DFT results

1. YInTe2 (R-3m): r2SCAN+rVV10 density 5.70 g/cc, decomposition energy ΔEd (compound minus competing phases) 17 meV/atom, E_coh 4.13 eV atom⁻¹, density of states at the Fermi level 0.01 per eV per atom
2. In4PAsSb2 (R3m), at 2 GPa: PBEsol lowest zone-centre optic mode frequency (negative when imaginary) 24.89 cm⁻¹
3. monoclinic C₄H₁₄Cl₂N₂O (C2/c): r2SCAN + spin-orbit coupling valence-band spin splitting Δv 0.00 meV, valence-band spin-splitting strength αv 0.00 eV Å, spin-splitting energy ΔE (CB) 0.00 meV, spin-splitting coefficient α for conduction electrons 0.00 eV Å
4. monoclinic Sc₃Zr₂N₄ (C2/m): r2SCAN reflection dip wavelength λ_dip 400 nm, dip reflectivity R_dip 23 %
5. tetragonal DyFe₄Ge₂ (P4₂/mnm): r2SCAN total moment (4f moments not included) 9.86 μB per formula unit, magnetization excluding 4f moments 1.09 T, P(EF) in % without 4f magnetic moments -32
6. tetragonal Pt₄PdCu₄ (I4/mmm), neutral point defect V_{Cu}, 27-atom cell, from the pure elements: r2SCAN+D3(BJ)-ATM+SOC defect formation energy 1.40 eV
7. Mg2GeO4 (Fddd): r2SCAN mean atomic volume 11.1 A^3/atom [experiment: Mg2GeO4 (Fd-3m): volume = 10.01 Å³/atom (diffraction)]
8. (320)-oriented orthorhombic ordered MgSe₀.₅S₀.₅ surface (Pna2₁): r2SCAN specific surface energy 0.57 J/m2
9. BaRa2PbF8 (P4/mmm): HSE06 highest Γ-point phonon frequency of the simulation cell 316.4 cm⁻¹, BaRa₃F₈–BaPb₃F₈ mixing energy (Pm3̄m endmembers as reference) 8.799 meV/atom
10. rhombohedral scandium iodide (ScI₃) (R3̄): r2SCAN+rVV10 mean atomic volume 37.9 A^3/atom
11. Pm-3m LiTl(110) on Im-3m W(110): r2SCAN+rVV10 ideal work of separation 2.43 J/m2, smallest cross-interface atomic separation 2.74 Å, work function of LiTl minus that of W -1.15 eV
12. tetragonal Ca₄PdZn (P4/mmm): r2SCAN calcium 3d density of states at the Fermi energy per eV per calcium atom 0.55, palladium 4d density of states at the Fermi energy per eV per palladium atom 0.050, zinc 3d density of states at the Fermi energy per eV per zinc atom 0.006
13. Ti3Mo2Pd (P4/mmm): r2SCAN unsigned quadrupole coupling constant (QCC) of Pd 137 MHz, highest NQR transition frequency for Pd 41.2 MHz
14. monoclinic V₃MoS₈ (Cm): r2SCAN+rVV10 average on-site IFC (V) 258 N/m, average on-site IFC (Mo) 341 N/m, average on-site IFC (S) 172 N/m
15. triclinic SrVSbO₆ (P1̄), P-1 order with 67% unlike pairs: PBEsol+U (remark: doubtful: it includes the strain energy of another functional's geometry) total-energy difference E − E(ordered Cm) -3.718 meV/atom
16. (101̄0)-oriented hexagonal Zr₂CuN surface (P6₃/mmc): r2SCAN work function Φ 3.74 eV
17. Li2Mg2TlGaO6 (C2): r2SCAN lowest zone-centre optic mode frequency (negative when imaginary) 127.2 cm⁻¹
18. rhombohedral YGaCO (R3̄m), on the lattice of YAlCO: HSE12 (remark: without LO-TO splitting) highest Γ-point phonon frequency 708 cm⁻¹
19. orthorhombic BaCdO₂ (Pnma): r2SCAN electron band mass 0.34 mₑ
20. triclinic KOsH₂Br₈ (P1̄): r2SCAN+rVV10 electron band mass 11.00 mₑ
21. tetragonal thorium oxyselenide (ThOSe) (P4/nmm), point defect Se_{O}, in the growth that favours it most: r2SCAN with HSE06 band edges formation energy for EF in the middle of the band gap 2.61 eV
22. tetragonal TaMoN (P4/nmm), at 600 K: r2SCAN (remark: metallic, and in good metals electrons carry most of the heat; by PBEsol + spin-orbit coupling, their part is 63 W/(m K) at 300 K; the lattice part leaves out scattering by electrons, so may be too high) a-axis lattice thermal conductivity 24 W/m·K, lattice thermal conductivity along the b axis 24 W/m·K, lattice thermal conductivity along [001] 9.2 W/m·K
23. β-silicon nitride, V_{Si}–C_{Si}: HSE06 (remark: C_Si–v_Si(-4) may not be converged; C_Si–v_Si can rearrange into a lower defect) total magnetisation (charge state -4) 0 Bohr magnetons
24. tetragonal Lu₈Si₅C (I4̄): r2SCAN DOS within ~0.4 eV of EF 0.310 states/eV per atom